{"formula": "Sr₂Ca₆IrPt", "sg": "Fm3̄m", "xc": "r2SCAN", "reflection dip wavelength λ_dip [nm]": 530, "reflectance at the dip [%]": 46}
{"formula": "SrNiCu2", "sg": "R3m", "xc": "HSE06", "N(E) within ~0.2 eV of E_F [states/eV per atom]": 0.344, "mean Fermi velocity ⟨v_F⟩ [10⁵ m/s]": 7.077, "Hill shear modulus [GPa]": 24.89, "Young's modulus (Voigt–Reuss–Hill average) [GPa]": 65.35, "C11 [GPa]": 133.5, "C12 [GPa]": 52.26}
{"formula": "Ca8N5", "sg": "C2/m", "xc": "r2SCAN", "D_calc [g/cm3]": 2.42, "formation energy with respect to competing phases [meV atom⁻¹]": 62, "cohesive energy per atom [eV per atom]": 4.00, "DOS at E_F [per eV per atom]": 0.19}
{"formula": "diamond cubic Si", "sg": "Fd-3m", "case": "C on Si's site next to interstitial N", "xc": "HSE06", "complex binding energy (isolated defects minus complex) for (C(Si)–Nᵢ)⁺ from C(Si)⁰ + Nᵢ⁺ [eV]": 0.77, "complex binding energy (isolated defects minus complex) for (C(Si)–Nᵢ)⁰ from C(Si)⁰ + Nᵢ⁰ [eV]": 0.83, "complex binding energy (isolated defects minus complex) for (C(Si)–Nᵢ)⁻ from C(Si)⁰ + Nᵢ⁻ [eV]": 0.72}
{"formula": "Mg4Ga2Bi", "sg": "I-4m2", "xc": "r2SCAN", "hyperbolic window width [eV]": 0.00, "⟨ε_2^inter⟩ (800–2500 nm)": 50}
{"formula": "BiMoO₄", "sg": "P2₁/c", "xc": "r2SCAN+rVV10", "magnetic moment per atom [μB/atom]": 0.2}
{"formula": "C₁₂H₁₅NO₄", "sg": "P1̄", "xc": "r2SCAN+rVV10", "convex hull distance ΔE_hull [meV atom⁻¹]": 257, "cohesive energy per atom [eV per atom]": 4.72, "D_calc [g/cm3]": 1.46}
{"formula": "ordered Ga₁.₇₅Al₀.₂₅O₃", "sg": "P1̄", "case": "at a temperature of 600 K", "xc": "r2SCAN", "phonon frequency below which 50% of the heat is carried [cm-1]": 71, "phonon frequency below which 90% of the heat is carried [cm-1]": 160}
{"formula": "Cs₂PaS₃", "sg": "C2/m", "xc": "r2SCAN+rVV10", "shortest Pa–S bond length [Å]": 2.78, "shortest Cs–S bond length [Å]": 3.27}
{"formula": "LuOBr", "sg": "R3̄m", "experiment": "LuOBr (P4/nmm): volume 19.73 Å³/atom (293 K, diffraction)", "xc": "r2SCAN+rVV10", "atomic volume [Å3/atom]": 20}
{"formula": "YCo₂Si₄", "sg": "Pnma", "xc": "r2SCAN", "reflectance at 450 nm [%]": 50, "reflectance at 550 nm [%]": 51, "reflectance at 633 nm [%]": 48, "reflectance at 650 nm [%]": 47}
{"formula": "PdNb₂Te₆", "sg": "C2/m", "case": "-1.5% uniaxial strain parallel to [010]", "xc": "r2SCAN+rVV10", "lattice parameter along the a axis [Å]": 13.80, "b [Å]": 3.521, "lattice parameter c [Å]": 11.29, "D_calc [g/cm3]": 7.210, "average nearest-neighbor distance ⟨d_NN⟩ [Å]": 2.718, "minimum first-shell coordination distance d_min of Pd [Å]": 2.626}
{"formula": "C7H12Cl3CuNO", "sg": "P-1", "xc": "HSE06", "max abs(m) in Cu atomic spheres [μ_B]": 0.69}
{"formula": "ZnV2S4", "sg": "Ima2", "xc": "r2SCAN", "convex hull distance ΔE_hull [meV atom⁻¹]": 19, "cohesive energy per atom [eV per atom]": 4.38, "D_calc [g/cm3]": 3.91}
{"formula": "LaRh₆SiSb₃", "sg": "P6̄m2", "case": "121Sb Mössbauer spectroscopy", "xc": "r2SCAN", "Sb Mössbauer isomer shift with respect to InSb [mm/s]": 1.79, "Sb quadrupole interaction eQV_zz [mm/s]": -4.84, "principal component of the electric field gradient at the antimony site [×10²¹ V/m²]": 11.1, "(V_xx − V_yy)/V_zz at the Sb site": 0.42}
{"formula": "RaLaZnRuO₆", "sg": "Cm", "xc": "r2SCAN", "convex hull distance ΔE_hull [meV atom⁻¹]": 54, "cohesive energy per atom [eV per atom]": 5.31, "D_calc [g/cm3]": 7.95, "formation energy with SOC [eV per atom]": -2.287}
{"formula": "SrMgAg2", "sg": "P63/mmc", "xc": "r2SCAN", "ρ(300 K) for 8 nm × 8 nm wire (r2SCAN, SOC-corrected where applicable) [uOhm cm]": 18.9, "τ_Drude (300 K, r2SCAN, SOC-corrected where applicable) [fs]": 14.3, "electron-phonon resistivity at 77 K in the Ziman approximation [uOhm cm]": 2.14, "ω_p (r2SCAN + SOC correction, if any) [eV]": 5.66, "relative increase in electron-phonon resistivity with temperature at room temperature in r²SCAN (spin-orbit correction included, if any) [% per K]": 0.348, "resistivity anisotropy ρ_max/ρ_min (r2SCAN, with any spin-orbit correction)": 2.02}
{"formula": "Fm-3m Ca(110) on Pnma Sr3GeO(100)", "xc": "r2SCAN+rVV10 with HSE06 band edges", "remark": "this method failed a lab check: a barrier's change between two metals on one substrate", "φ_Bn [eV]": 0.304, "φ_Bp [eV]": 0.353}
{"formula": "B2 MgO", "experiment": "MgO (rock salt, Fm-3m): band gap 7.7 eV", "xc": "G0W0 from r2SCAN", "computed QP gap at the G0W0 level [eV]": 5.59}
{"formula": "TlThTe2Br", "sg": "P21/m", "xc": "r2SCAN+rVV10", "computed E_g^dir [eV]": 1.87, "computed band gap including spin-orbit coupling [eV]": 1.62}
{"formula": "W₆₂Zr₂₁N₁₇ glass", "xc": "r2SCAN", "remark": "a learned potential made the glass; some cells are partly ordered", "Kubo-Greenwood dc resistivity at room temperature [uOhm cm]": 190}
{"formula": "amorphous Ga29Ge13Se58", "xc": "r2SCAN+rVV10", "remark": "a learned potential made the glass; its conductivities tend to be high", "minimum thermal conductivity κ_min at room temperature from the Cahill model [W/mK]": 0.38, "Cahill–Pohl κ_min(T → ∞) [W/mK]": 0.39, "speed of sound (longitudinal) [km/s]": 2.95, "shear-wave velocity V_S [km/s]": 1.66}
{"formula": "CuAu-I ordered In₀.₅Ga₀.₅As", "sg": "P4̄m2", "case": "As monovacancy complexed with a Zn atom occupying a Ga lattice site, ordered arrangement of the alloy atoms", "xc": "r2SCAN", "complex binding energy (isolated defects minus complex) for (Zn(Ga)–V(As))⁰ from Zn(Ga)⁻ + V(As)⁺ [eV]": 0.63}
{"formula": "BaPdGa₃", "sg": "I4mm", "xc": "PBEsol", "atomic volume [Å3/atom]": 21}